First-principles data

* rhombohedral Ti3V3Pt2 (R32, no. 155): DFT-r2SCAN orbital-resolved DOS at E_F for Ti 3d (eV⁻¹ per Ti atom) 0.58, orbital-resolved DOS at E_F for V 3d (eV⁻¹ per V atom) 0.90, orbital-resolved DOS at E_F for Pt 5d (eV⁻¹ per Pt atom) 0.20
* LiRuF6 (P312), +2.4% biaxial strain in the (0001) plane: MS2 magnetic moment per atom 0.38 Bohr magnetons per atom
* monoclinic Li2MgRuO4 (P2/m, no. 10): DFT-r2SCAN energy above the convex hull 16 meV/atom, cohesion energy 4.83 eV atom⁻¹, D_calc 4.58 g/cm^3
* monoclinic SrTi(PO4)2 (C2/c, no. 15), hole transport: r2SCAN + spin-orbit coupling Seebeck coefficient at 900 K and a carrier concentration of 1e+18 cm⁻³ 842 μV K⁻¹, Seebeck coefficient at 900 K and a carrier concentration of 1e+19 cm⁻³ 643 μV K⁻¹, Seebeck coefficient at 900 K and a carrier concentration of 1e+20 cm⁻³ 445 μV K⁻¹, Seebeck coefficient at 900 K and a carrier concentration of 1e+21 cm⁻³ 245 μV K⁻¹
* monoclinic CaAu2ZrO4 (P2/c, no. 13): DFT-r2SCAN calculated minimum direct energy gap 2.59 eV
* tetragonal SrAg2O2 (I4_1/amd, no. 141), electron carriers: HSE06 + spin-orbit coupling Seebeck coefficient at 600 K and a carrier concentration of 1e+18 cm⁻³ -589 μV K⁻¹, Seebeck coefficient at 600 K and a carrier concentration of 1e+19 cm⁻³ -391 μV K⁻¹, Seebeck coefficient at 600 K and a carrier concentration of 1e+20 cm⁻³ -199 μV K⁻¹, Seebeck coefficient at 600 K and a carrier concentration of 1e+21 cm⁻³ -59 μV K⁻¹
* monoclinic C6H8I4N4Pb (C2/c, no. 15): r2SCAN+rVV10 mean Bader charge on lead atoms 1.02 e, mean Bader charge on carbon atoms 0.67 e, mean Bader charge on nitrogen atoms -1.32 e, mean Bader charge on hydrogen atoms 0.34 e, mean Bader charge on iodine atoms -0.62 e
* orthorhombic HfZr7 (Immm, no. 71): anisotropic Eliashberg theory in r2SCAN anisotropic Eliashberg T_c (r2SCAN) 9.5 K
* Ba2As2Se5 (Cc): r2SCAN+rVV10 cell volume per atom 31.8 A^3/atom [measured: Ba2As2Se5 (P21): volume 29.21 Å³/atom (293 K, diffraction)]
* hexagonal Co(0001) covered by bcc Li(111): r2SCAN+rVV10 ideal work of separation 2.09 J m⁻², minimum atom–atom distance between film and substrate 2.54 Å, work function difference (Li minus Co) -2.17 eV
* triclinic C9H9NO5S (P-1, no. 2): r2SCAN+rVV10 calculated band gap 2.76 eV
* rhombohedral Ge2SeS (R3m, no. 160): r2SCAN+rVV10 formation energy from the elements -0.17 eV atom⁻¹
* rhombohedral Co3Al3Si (R-3m, no. 166): DFT-r2SCAN (remark: without LO-TO splitting) highest Γ-point phonon frequency 446 cm^-1
* monoclinic Na2YSbTe4 (P2/m, no. 10): DFT-HSE06 cell volume per atom 31.6 A^3/atom
* rhombohedral La3Rh8Pt (R-3m, no. 166): DFT-r2SCAN hyperbolic window width 0.00 eV, absorptive part ε_2 of the interband dielectric function averaged from 800 to 2500 nm 50
* trigonal Cs2Pd6B3 (P-3, no. 147): DFT-r2SCAN D_calc 4.78 g/cm^3, energy above the lowest-energy combination of other phases 164 meV/atom, cohesion energy 4.11 eV atom⁻¹, D(E_F) 0.34 per eV per atom
* orthorhombic Cs2HgCl (Cmcm, no. 63): r2SCAN+rVV10 average Bader volume of Cs 44.7 Å³, average Bader volume of Hg 46.2 Å³, average Bader volume of Cl 41.3 Å³
* trigonal AcGeMoO6 (P312, no. 149): DFT-HSE06 calculated band gap 2.00 eV
* (001)-oriented tetragonal Sr2Au4GaSi3 surface (P-4m2, no. 115), terminated by Sr over Si and, on the other side, terminated by Au over GaSi: DFT-r2SCAN averaged surface energy E_surf 1.17 J m⁻², average tensile surface stress (τ_11 + τ_22)/2 0.4 N/m
* tetragonal BaU2Te5 (I4/mcm, no. 140): r2SCAN+rVV10 Ba 5p PDOS per atom integrated over occupied states 6.0, centre of gravity of the occupied Ba 5p states with respect to the top of the valence band -13.61 eV, U 6d PDOS per atom integrated over occupied states 2.5, U 5f PDOS per atom integrated over occupied states 2.9, centre of gravity of the occupied U 5f states with respect to the top of the valence band -0.97 eV, Te 5s PDOS per atom integrated over occupied states 1.7
* monoclinic AgMgGaSe3 (Cm, no. 8): r2SCAN + spin-orbit coupling (remark: The undoped crystal's own electrons and holes change the coefficient by 10 μV/K or more up to 10¹⁹ per cm³ at 900 K, and the second set's often at heavier doping and lower temperature too. Those values hang on the gap, and on giving electrons and holes the same relaxation time. r2SCAN usually makes a gap too narrow. HSE06 gives these bands a gap of 1.30 eV) intrinsic σ/τ at 600 K 0.0033 ×10¹⁸ per Ω m s, intrinsic σ/τ at 900 K 0.069 ×10¹⁸ per Ω m s
* wurtzite aluminum nitride (P6_3mc, no. 186), gallium-on-aluminum substitution next to an oxygen-on-nitrogen substitution: PBE0 binding energy of the complex for (Ga_Al-O_N) (q = +1) from Ga_Al (q = 0) + O_N (q = +1) (positive if bound) 0.00 eV, binding energy of the complex for (Ga_Al-O_N) (q = -1) from Ga_Al (q = 0) + O_N (q = -1) (positive if bound) 1.16 eV
* tetragonal Ni2RhCu (I4/mmm, no. 139): DFT-r2SCAN logarithmic volume derivative of the magnetic moment 1.15, K 212 GPa
* monoclinic CuAl2Si2As5 (C2, no. 5): a fit to the RPA's screening (on r2SCAN's bands) inverse screening length μ 1.20 Å⁻¹
* monoclinic Ba2CPNBr2 (Cm, no. 8): GLLB-SC (remark: doubtful) conduction-band effective mass 2.75 m_e
* RuW3C2N2 (P3m1): PET-OMat-S (machine-learned potential) (remark: without LO-TO splitting) highest Γ-point phonon frequency 666 cm^-1
* α-CdP2(100) with a trigonal BaMg2As2(0001) overlayer: r2SCAN+rVV10 with HSE06 band edges hole barrier from BaMg2As2 into CdP2 0.18 eV, electron barrier from CdP2 into BaMg2As2 -0.37 eV
* Cu4(NH3)(CN2)2 (P63mc): DFT-r2SCAN root-mean-square displacement of hydrogen along the c axis at 298 K 0.186 Å, u_rms of H perpendicular to c at 298 K 0.215 Å
* (10-14)-oriented rhombohedral CaGe3Se4 surface (R3m, no. 160): DFT-r2SCAN surface formation energy 0.40 J m⁻²
* orthorhombic ZrNiGe (Pnma, no. 62), at the lattice parameters of TiNiGe: DFT-r2SCAN density of electronic states g(E) within roughly 0.4 eV on either side of the Fermi level 0.380 states/eV per atom
* monoclinic Ni2PdTe2 (C2/c, no. 15): DFT-r2SCAN Im ε_inter at ħω = 3 eV 9.8, Im ε_inter at ħω = 5 eV 6.9
* orthorhombic silver tetrachloropalladate (Ag2PdCl4) (Cmce, no. 64): DFT-HSE06 ε_inf 4.02, refractive index 2.00, optical birefringence 0.049, sub-bandgap reflectance 0.112, α_e 19.8 Å³ per formula unit